ordered Hf$_{0.75}$Zr$_{0.25}$O$_{2}$ (P1, triclinic); DFT (r2SCAN); volume per atom 11 Å³/atom
Ti$_{5}$Si$_{3}$B (P6$_{3}$/mcm, hexagonal); DFT (r2SCAN); volume per atom 14 Å³/atom
Ag$_{8}$TaSc (P4/m, tetragonal); hybrid DFT (HSE06); volume per atom 18 Å³/atom
Sn$_{2}$In$_{3}$Co$_{4}$Sb (P3m1, trigonal); PET-OMat-S (machine-learned potential); volume per atom 19 Å³/atom
rhombohedral LaGaO3 (R-3c); MS1; volume per atom 12 Å³/atom; vs experiment: volume = 11.91 Å³/atom (diffraction)
Zn$_{4}$RhSc (F-43m, cubic); DFT (r2SCAN); volume per atom 14 Å³/atom
AlSb(BO3)2 (R-3); rev-vdW-DF2; volume per atom 10 Å³/atom
CuPtIr$_{4}$ (Amm2, orthorhombic); PET-OMat-S (machine-learned potential); volume per atom 14 Å³/atom
Cu$_{4}$Ti$_{3}$ (I4/mmm, tetragonal); PET-OMat-S (machine-learned potential); volume per atom 14 Å³/atom; vs experiment: volume = 13.86 Å³/atom (diffraction)
Pt$_{3}$Y$_{2}$Mg$_{2}$ (R-3m, rhombohedral); PET-OMat-S (machine-learned potential); volume per atom 21 Å³/atom
Ti$_{6}$Ge (Cmcm, orthorhombic); DFT (r2SCAN); volume per atom 17 Å³/atom
Te$_{2}$As$_{2}$S (R-3m, rhombohedral); rVV10; volume per atom 27 Å³/atom
ordered CuIn$_{0.5}$Ga$_{0.5}$S$_{2}$ (I-42m, tetragonal); DFT (r2SCAN); volume per atom 20 Å³/atom
C$_{14}$H$_{10}$N$_{2}$ (P2$_{1}$/c, monoclinic), P = 1 GPa; r2SCAN+D4; volume per atom 8 Å³/atom; vs experiment: C14H10N2 (P21/c) at ambient pressure: volume = 9.51 Å³/atom (296 K, diffraction)
NaSr2AcTeSe3 (Pm); hybrid DFT (HSE06); volume per atom 32 Å³/atom
Ga$_{7}$Au$_{12}$Ba$_{2}$ (P-3, trigonal); DFT (r2SCAN); volume per atom 20 Å³/atom